Simulation summary

MgZnAg4Si2S8 (Amm2) by r2SCANh => calculated smallest direct gap 2.379 eV
cubic K2ReCl6 by r2SCAN meta-GGA (remark: not the ground state) => largest spin moment on one atom 2.487 μB, median energy of the optical transitions 9.159 eV [observed: ordered moment 2.6 μB (for Re, neutron diffraction)]
Sr2Rh2Ga3 (No. 12), substitutional Ir impurity at the Rh site (Ir_Rh), 1 in every 8 substituted by r2SCAN meta-GGA (remark: doubtful: the cells may differ in a second way, such as a distortion that only some of them made, so their differences needn't come from the stated change) => density of states within about 0.4 eV of the Fermi level 0.394 states/eV per atom
CaMg6Ni6 (No. 71) by r2SCAN meta-GGA => field gradient Vzz (Ca) -0.34 ×10²¹ V/m², field gradient's asymmetry (Ca) 0.41, quadrupole coupling size (Ca) 0.335 MHz, highest NQR line (Ca) 0.070 MHz
Zn0.625Mg0.375Al2O4 (Fd-3m), random alloy by r2SCAN meta-GGA => mean nearest neighbour distances (Zn–O) 1.95 Å, mean nearest neighbour distances (Mg–O) 1.94 Å
A15 Ti3Ir by B3LYP => volume 16 Å³ per atom [observed: volume 15.71 Å³/atom (diffraction)]
BiScO4 (No. 13) by r2SCAN with spin–orbit coupling => undoped Seebeck coefficient with scattering by density of states (900 K) -851 μV/K
C2H4CdIN5 (No. 14) by r2SCAN+rVV10 => elastic constant (C11) 27.3 GPa, elastic constant (C12) 19.9 GPa, elastic constant (C13) 8.8 GPa, elastic constant (C22) 23.7 GPa, elastic constant (C23) 11.3 GPa, elastic constant (C33) 40.5 GPa
anti-Th3P4-type Y4Sb3, substitutional Si impurity at the Sb site (Si_Sb), 1 in every 12 substituted by OFR2 => density of states within about 0.4 eV of the Fermi level 0.895 states/eV per atom
Ba6Sb2PN (No. 14) by r2SCAN+rVV10 => bulk modulus 34 GPa
KTlAs2O7 (No. 1) by r2SCAN meta-GGA => nearest neighbours (As–O) 1.66 Å, nearest neighbours (Tl–O) 2.20 Å, nearest neighbours (K–O) 2.74 Å
YCu3V4O12 (No. 12) by r2SCAN+U => wavelength (dip in reflectance) 610 nm, reflectance (dip in reflectance) 20 %
Na4CoAuO5 (No. 63) by r2SCAN+U (remark: has imaginary modes) => most imaginary phonon frequency -54 cm-1, highest phonon frequency 762 cm-1, highest longitudinal phonon frequency at gamma 762 cm-1
delta-GeS2, temperature: 600 K by r2SCAN+rVV10 => median free path (heat carriers) 16 nm, median speed (heat carriers) 2.1 km/s, median lifetime (heat carriers) 7.1 ps
TlErF4 (No. 63) by r2SCAN meta-GGA => mean Bader charge (Tl) 0.90 e, mean Bader charge (Er) 2.37 e, mean Bader charge (F) -0.82 e
CoAuO2 (No. 194), (21-30) surface, nonmagnetic calculation by r2SCAN+U => surface energy 1.6 J/m²
SnO(001) (P4/nmm)/BaWO4(001) (I41/a) interface by r2SCAN+rVV10 => work of separation 0.407 J/m², shortest distance across 3.18 Å, interface dipole 0.118 eV
RbCuHfS3 (No. 63) by r2SCAN meta-GGA => net magnetic moment 0.0 μB per atom
Rb2HgCl2F2 (No. 139) by r2SCAN+rVV10 => electron density of states mass 0.57 m_e, effective density of conduction states at 300 K 1.1e+19 per cm³, distance to the next conduction band 3.77 eV, hole mass 2.8 m_e, hole density of states mass 7.3 m_e, effective density of valence states at 300 K 5e+20 per cm³
NiCu6Zn12 (No. 148) by r2SCAN meta-GGA => colour CIELAB (L*) 87, colour CIELAB (a*) -1, colour CIELAB (b*) 4, colour CIELAB (C*) 4
Cd3SeS2 (No. 43), H interstitial (H_i) by r2SCAN+rVV10 with HSE06 band edges (remark: further charges may be stable) => transition level above valence band (+1/-1) 1.77 eV, transition level below conduction band (+1/-1) 0.12 eV
MnNi2Al3 (No. 164) by r2SCAN meta-GGA => shear modulus 55 GPa, Young's modulus 147 GPa
In2Se3 (Imm2) by r2SCAN+rVV10 => density 5.33 g/cm³, cohesive energy 3.34 eV/atom [observed: In2Se3 (hexagonal): density 5.8 g/cm³ (298 K); In2Se3 (phase not stated): cohesive energy 3.05 eV per atom (heats of formation)]
diamond (C) by B3LYP => bulk modulus 444 GPa [observed: bulk modulus 442 GPa (diamond, ultrasonic measurement)]